Computed values

formula & space group & system & method & remark & result & expt. \\
\hline
LiPaVS4 & Imma & - & r2SCAN & - & ΔE to next VB (same spin) 0.06 eV & - \\
Cd2 Cl6 Mn1 & P-31m & - & MS2 & - & largest local magnetic moment (spin contribution) 4.538 μB & - \\
Cl12 H2 Pb5 & P-1 & - & r2SCAN+rVV10 & - & energy above hull (E$_{hull}$) 65 meV atom⁻¹; cohesive energy (E$_{coh}$) 3.11 eV/atom; density ρ 4.90 g cm⁻³; SOC-corrected formation energy -1.139 eV/atom & - \\
cubic CsSnBr$_{3}$ & - & - & r2SCAN + SOC & The undoped crystal's own electrons and holes change the coefficient by 10 μV/K or more up to 10¹⁸ per cm³ at 600 K and up to 10¹⁸ at 900 K, and the second set's often at heavier doping and lower temperature too. Those values hang on the gap, and on giving electrons and holes the same relaxation time. r2SCAN usually makes a gap too narrow. HSE06 gives these bands a gap of 0.34 eV & undoped conductivity σ divided by scattering time τ at 300 K 0.024 ×10¹⁸ per Ω m s; undoped conductivity σ divided by scattering time τ at 600 K 0.22 ×10¹⁸ per Ω m s; undoped conductivity σ divided by scattering time τ at 900 K 0.66 ×10¹⁸ per Ω m s & - \\
Heusler Co$_{2}$FeGe & - & - & optB86b-vdW & - & magnetization M 1.38 μ_B/atom & saturation moment per atom = 1.525 μB (polycrystal, magnetometry) \\
In1 Mg3 N3 & R3m & - & r2SCAN & - & density ρ 4.05 g cm⁻³; energy above the convex hull of competing phases 51 meV atom⁻¹; cohesive energy (E$_{coh}$) 3.76 eV/atom & - \\
Mg2SnSiAs4 & I-4 & Sb on Sn's site & DD-RSH-CAM & - & E(+/0) - E$_{VBM}$ 1.58 eV; E$_{CBM}$ - E(+/0) 0.49 eV; E(0/-) - E$_{VBM}$ 1.94 eV; E$_{CBM}$ - E(0/-) 0.13 eV & - \\
In3 La2 Si1 & Pmm2 & - & r2SCAN & - & volume 27.5 A^3/atom & - \\
As2 O8 Zn3 & C2/c & - & r2SCAN + SOC & - & SOC-corrected r2SCAN band gap 3.15 eV & - \\
Al4 La4 O15 Sr1 Ti1 & Pmma & - & r2SCAN & - & formation energy from the elements -3.58 eV/atom & - \\
Gd2Sc2Si2C & I4/mmm & - & HSE06 & - & calculated electronic band gap 0.00 eV & - \\
Ag2CdSnS4 & Pc & Cd on Sn's site, in the growth that favours it most & r2SCAN+rVV10 with HSE06 band edges & - & E$_{form}$ at the VBM (q = -2) 3.50 eV & - \\
Ca2 Mg1 Sr8 & C2/m & - & r2SCAN & - & C46 -3.8 GPa & - \\
monoclinic Cu$_{2}$SiS$_{3}$ & - & - & r2SCAN & signs depend on the cell's orientation & electro-optic tensor element r$_{53}$ -1.21 pm/V; electro-optic tensor element r$_{13}$ 0.69 pm/V; electro-optic tensor element r$_{21}$ -0.49 pm/V; electro-optic tensor element r$_{62}$ 0.31 pm/V & - \\
VSb(SeO3)4 & P21/c & - & r2SCAN & - & K$_{0}$ 43 GPa & - \\
cubic Sc$_{2}$O$_{3}$ & - & substitutional N on the O site neighboring a H interstitial & HSE06 & N_O–H_i(+5) may not be converged & metastable E(5+/4+) - E$_{VBM}$ 1.24 eV; metastable E$_{CBM}$ - E(5+/4+) 4.45 eV & - \\
tetragonal TiAl$_{3}$(112)/trigonal La$_{2}$O$_{3}$(01-11) interface & - & - & r2SCAN+rVV10 & this method failed a lab check: work of separation & work per unit area to separate the interface into two free surfaces 1.30 J/m2 & - \\
Pd3 Rb2 Se4 & Fddd & substitutional Br on the Se site, at the allowed chemical potentials that minimize its formation energy & r2SCAN+rVV10 with HSE06 band edges & further charges may be stable & defect formation energy E^f for a mid-gap Fermi level 1.63 eV & - \\
Ru2 Si2 Yb1 (100) & I4/mmm & 8.3-Å-thick slab & LDA & 4f levels left out & calculated electronic band gap 0.00 eV & - \\
ScRu4Sn3 & I4/mmm & - & r2SCAN & - & mean ε2 over 800–2500 nm (interband only, no Drude term) 9.7 & - \\
BaSi2O5 & Pnma & electrons & r2SCAN + SOC & - & absolute Seebeck coefficient S(T = 600 K) at doping level N = 1e+18 cm⁻³ -488 μV K⁻¹; absolute Seebeck coefficient S(T = 600 K) at doping level N = 1e+19 cm⁻³ -292 μV K⁻¹; absolute Seebeck coefficient S(T = 600 K) at doping level N = 1e+20 cm⁻³ -120 μV K⁻¹ & - \\
Al1 V1 W2 & Ama2 & - & r2SCAN & - & unscreened intraband plasma energy 2.24 eV; energy of the lowest-lying plasmon 21.74 eV; solar absorptance of an opaque sample 40 %; visible transmittance T$_{vis}$ at a film thickness of 10 nm 15 %; spectral extent of optical hyperbolicity 0.00 eV; mean ε2 over 800–2500 nm (interband only, no Drude term) 52 & - \\
Cd1 Sb2 & Pna2$_{1}$ & - & r2SCAN+rVV10 and r2SCAN & signs depend on the cell's orientation & piezoelectric constant e$_{15}$ 0.00 C/m²; piezoelectric constant e$_{24}$ -0.04 C/m²; piezoelectric constant e$_{31}$ -0.03 C/m²; piezoelectric constant e$_{32}$ -0.10 C/m²; piezoelectric constant e$_{33}$ 0.04 C/m² & - \\
cubic YH$_{2}$(111)/fcc Cu(100) interface, coincidence cell 4 & - & - & r2SCAN+rVV10 & - & work per unit area to separate the interface into two free surfaces 2.04 J/m2; shortest interatomic distance across the interface 1.71 Å; contact potential across the interface -1.69 eV & - \\